- half-Heusler NaMgP: PBEsol on HSE06 bands + SOC electron mobility averaged over all directions at room temperature 313.8 cm2/V·s, directionally averaged hole mobility at room temperature 14.15 cm2/V·s
- Ba4MgSi2N6 (Fddd), Ba vacancy, site 16g at 0.12 0.12 0.47: r²SCAN with HSE06 band edges (remark: further charges may be stable) no. of unpaired e⁻ (charge -1) 1, no. of unpaired e⁻ (charge -2) 0.00
- Na₂TlInBr₄ (P2/m), under uniaxial strain of +3% in the [100] direction, other dimensions fixed: HSE06 hybrid DFT minimum optical phonon frequency ω_min at the Γ point (imaginary modes negative) 27.56 1/cm
- Rh2GaP (P21/c): r2SCAN meta-GGA unscreened Drude plasma energy 3.67 eV, lowest of the three principal unscreened plasma energies 2.63 eV, lowest plasmon energy 20.34 eV, solar-weighted absorptance of an optically thick sample 49 %, daylight transmittance of a 10 nm film 26 %, bandwidth of hyperbolic dispersion 0.00 eV
- CaMg₂Se₃ (Immm), T/K = 300: r2SCAN meta-GGA upper cut-off frequency enclosing 50% of the integrated spectral thermal conductivity κ(ω) 62 1/cm, upper cut-off frequency enclosing 90% of the integrated spectral thermal conductivity κ(ω) 154 1/cm
- Cr₃Pd₁₂Cu (P4/mmm): r2SCAN meta-GGA elastic constant C11 213 GPa, elastic constant C12 148 GPa, elastic constant C13 150 GPa, elastic constant C33 210 GPa, elastic constant C44 82.2 GPa, elastic constant C66 75.5 GPa
- thortveitite-type Co₂As₂O₇: r²SCAN+U maximum local moment m_max 2.63 Bohr magnetons, saturation magnetization 0.00 T, ferromagnetic stabilization energy relative to the lowest competing magnetic order -10 meV per magnetic atom
- InGa₅N₆ (P3m1): r2SCAN meta-GGA mass density 6.293 g/cc, mean distance to the closest neighbouring atom 1.957 angstrom, cell length a 3.238 angstrom, c lattice constant 15.91 angstrom, mean bond length between the N site and its 4 nearest neighbours 1.986 angstrom
- Hf₂Zr₄Al₃N₃ (C2/c): r2SCAN meta-GGA N 2p orbital occupancy per atom 4.0, N 2p-band center vs. EF (occupied states) -5.42 eV
- L12 Fe₃Pt: r2SCAN meta-GGA mass density 11.5 g/cc
- SrRhGa4 (Cmcm): r2SCAN meta-GGA L* 85, redness (a*) 1, colour coordinate b* 4, chroma in the CIE L*a*b* colour space 5
- BaSe₃ (P4̄2₁m), N(Se) defect, 2c position, (x, y, z) = (0, 0.5, 0.17): r²SCAN+rVV10 with HSE06 band edges no. of unpaired e⁻ (charge +1) 0.00, no. of unpaired e⁻ (charge 0) 1, no. of unpaired e⁻ (charge -1) 0.00
- Ba₂Ca(BO₃)₂ (C2/m): a hybrid's calculation of manganese's light (HSE06 ΔSCF on r²SCAN+U's structure, scaled to measurement) Eem(Mn²⁺) 2.051 eV
- Ca₂WMoO₆ (C2/m): r²SCAN+U shifted to the HSE06 gap theoretical E_onset − Eg 1.24 eV, direct-transition absorption onset at α = 10 × 10⁴ cm⁻¹ 2.85 eV, direct contribution to the absorption coefficient at 589 nm 0.59 per μm, ideal solar cell efficiency for a 0.5 μm thick absorber with direct absorption only 6.8 %
- MnSiO₃ (P2₁/c): r²SCAN+U antiferromagnetic ordering temperature 26 K, magnetic transition temperature (MFA) 65 K, θCW -68 K, magnon band width 7.4 meV, spin-wave velocity vsw (maximum) 2.5 km s⁻¹, slowest spin-wave velocity vsw 0.90 km s⁻¹; vs measured: MnSiO3 (rhodonite, P-1): Néel temperature = 7 K; MnSiO3 (triclinic, P-1): Curie-Weiss temperature = -45 K
- cubic antiperovskite Ca₃PN: r2SCAN meta-GGA incompressibility 69 GPa